Task: estimate the B3LYP result for manganese niobium oxide (Mn4Nb2O9) (P-3c1).
Answer: calculated band-gap energy 3.9 eV

Q: What does r²SCAN give for CsPm(SeO4)2 (P-3)?
A: The Bader partial charge averaged over Cs sites is 0.92 e, the Bader partial charge averaged over Pm sites is 2.37 e, the Bader partial charge averaged over Se sites is 3.02 e and the Bader partial charge averaged over O sites is -1.17 e.

Task: estimate the r²SCAN result for Ca2O5Te (C2/c).
Answer: specific heat capacity at constant volume cV (T = 298 K) 0.528 J/g·K

Q: What does r²SCAN give for AlCaGeH (P63mc)?
A: The crystallographic density Dx is 3.13 g/cm^3, the decomposition energy ΔEd (compound minus competing phases) is -13 meV per atom and the energy of cohesion is 3.54 eV atom⁻¹.

Q: What does r²SCAN give for lithium cadmium gallium telluride (LiCd2GaTe4) (I-42m)?
A: The hole effective mass (harmonic mean over directions) is 0.315 m0.

Q: What does r²SCAN give for intermetallic Y2Co3Ga (P63/mmc)?
A: The unscreened Drude plasma frequency ħω_p is 2.39 eV, the smallest principal Drude plasma energy ħω_p is 1.74 eV, the lowest plasmon excitation energy is 14.60 eV, the −ε′/ε″ (633 nm) is 0.13, the percentage of solar radiation absorbed by an opaque slab is 41 % and the daylight transmittance of a 10 nm film is 23 %.

When BiErPd (F-43m) is measured, a = 6.595 Å (300 K, powder X-ray diffraction).
Q: What does BEEF-vdW give for half-Heusler BiErPd?
A: The cell length a is 6.737 angstrom.

Q: What does r²SCAN give for Ta2WMn (Fm-3m)?
A: The lightness in the CIE L*a*b* color space is 78, the CIE 1976 a* coordinate is -1, the b* coordinate in CIELAB colour space is -4 and the CIELAB chroma C* is 4.